Formula & Space group & System & Method & Remark & Result & lab value \\
\hline
KH4F5 & I41/a & - & DFT-r2SCAN & without LO-TO splitting & top optical phonon 3404 cm-1 & - \\
Al5La3O12 garnet & - & T = 300 K & DFT-r2SCAN & - & median free path (heat carriers) 220 nm; median speed (heat carriers) 3.8 km/s; median lifetime (heat carriers) 36 ps & - \\
magnesium hafnate & R3c & T = 300 K & DFT-r2SCAN & - & frequency below which heat is carried (50%) 68 cm-1; frequency below which heat is carried (90%) 126 cm-1 & - \\
C3Ti2V & P4/mmm & - & DFT-PBEsol & - & density of states within about 0.4 eV of the Fermi level 0.342 states/eV per atom & - \\
α-alumina & R-3c & - & optB88-vdW & - & isotropic shear modulus 152 GPa; isotropic Young's modulus 377 GPa; isotropic Poisson's ratio 0.237; elastic constant C11 466 GPa; elastic constant C12 152 GPa; elastic constant C13 112 GPa & shear modulus = 152 GPa (α, 99.5% purity commercial ceramic), Young's modulus = 380 GPa (corundum, synthetic), Poisson's ratio = 0.26 (hexagonal, ceramic), C11 = 496 GPa (α, single crystal), C12 = 163.6 GPa (single crystal, 300 K), C13 = 115 GPa (sapphire (corundum), 298 K) \\
CeMnSi2Tc & I-4m2 & - & DFT-r2SCAN & - & field gradient Vzz (Tc) -2.65 ×10²¹ V/m²; field gradient's asymmetry (Tc) 0.00; quadrupole coupling size (Tc) 8.28 MHz; highest NQR line (Tc) 1.38 MHz; field gradient Vzz (Mn) 2.62 ×10²¹ V/m²; field gradient's asymmetry (Mn) 0.00 & - \\
B2BaLaO6 & C2/c & - & DFT-r2SCAN & - & log moment slope with log volume 0.19; hydrostatic bulk modulus 73.7 GPa & - \\
Hf2MgS4 & C2/m & - & DFT-r2SCAN & - & energy of formation -1.70 eV/atom & - \\
AgScSe4U & Imma & - & r²SCAN+rVV10 & - & largest spin moment within a sphere 2.01 μB & - \\
Ga2Mg2S4Se & P-3m1 & N incorporated on the S sublattice, Wyckoff position 2d (1/3, 2/3, 0.4), most favorable growth conditions for the defect & r²SCAN+rVV10 with HSE06 band edges & - & formation energy with Fermi level at valence band top (charge 0) 2.05 eV; formation energy with Fermi level at valence band top (charge -1) 2.21 eV & - \\
amorphous Si40Al33Hf27 oxide & - & - & r²SCAN with HSE06's shift & a learned potential made the glass & calculated Tauc gap 6.055 eV; refractive index at 633 nm 1.684 & - \\
Ag2Al2Cu2HfZr & P-4m2 & at the lattice parameters of HfZrPd2Cu2Al2 & DFT-PBEsol & - & phonon-limited resistivity at 300 K 22.3 μΩ cm & - \\
MnO6Pb2Re & I4mm & - & r²SCAN+U & - & sizes of spin moments (with spin-orbit coupling, Mn) 4.01 μB; sizes of spin moments (with spin-orbit coupling, Re) 0.32 μB & - \\
zirconium molybdate & Pmn2_1 & - & DFT-r2SCAN & - & electronic permittivity 3.46; ionic permittivity 8.35; refractive index 1.86; birefringence 0.065; reflectance below the gap 0.091; electronic polarisability 21.5 Å³ per formula unit & - \\
CdMnGeCl6 & P42nm & - & r²SCAN+U+rVV10 & - & field gradient Vzz (Cd) -1.97 ×10²¹ V/m²; field gradient's asymmetry (Cd) 0.26; field gradient Vzz (Mn) -0.89 ×10²¹ V/m²; field gradient's asymmetry (Mn) 0.39; quadrupole coupling size (Mn) 7.14 MHz; highest NQR line (Mn) 2.08 MHz & - \\
Cs2Mn3Te4 & Ibam & (011) slab, Mn-terminated, with Te beneath & r²SCAN+rVV10 & - & filled surface states above valence top 0.75 eV; tensile surface stress averaged over directions 0.0 N/m & - \\
Hf2InP & R-3m & - & DFT-r2SCAN & - & electrons per atom (filled shells, Hf 5d) 3.2; band centre from the Fermi level (filled shells, Hf 5d) -3.00 eV; electrons per atom (filled shells, In 5s) 1.2; band centre from the Fermi level (filled shells, In 5s) -5.88 eV; electrons per atom (filled shells, In 5p) 2.2; band centre from the Fermi level (filled shells, In 5p) -2.74 eV & - \\
A-site-ordered perovskite AgCu3O12V4 & - & - & r²SCAN+U & - & energy of formation -1.75 eV/atom & - \\
SrFe2Ga5 & Immm & - & DFT-r2SCAN & doubtful & volume 18.1 Å³/atom & - \\
Mg4SnBi & C2/m & - & DFT-r2SCAN & - & field gradient Vzz (Bi) 21.0 ×10²¹ V/m²; field gradient's asymmetry (Bi) 0.31; quadrupole coupling size (Bi) 215 MHz; highest NQR line (Bi) 35.5 MHz & - \\
In3Sr4Zn & P4/mmm & - & DFT-r2SCAN & - & reflectance (450 nm) 61 %; reflectance (550 nm) 60 %; reflectance (633 nm) 61 %; reflectance (650 nm) 62 % & - \\
CuO8W2Yb & P2/c & T = 600 K & DFT-r2SCAN & - & median speed (heat carriers along the best direction) 1.6 km/s; median lifetime (heat carriers along the best direction) 1.3 ps & - \\
Ag2CdSiSe2S2 & C2 & electrons & r²SCAN + spin-orbit coupling & - & Seebeck coefficient at 300 K (doping 1e+18 per cm³) -273 μV/K; Seebeck coefficient at 300 K (doping 1e+19 per cm³) -107 μV/K; Seebeck coefficient at 300 K (doping 1e+20 per cm³) -29 μV/K & - \\
Pt2Se4Th & I4_1/a & - & r²SCAN+D4 & - & bulk modulus 95 GPa & - \\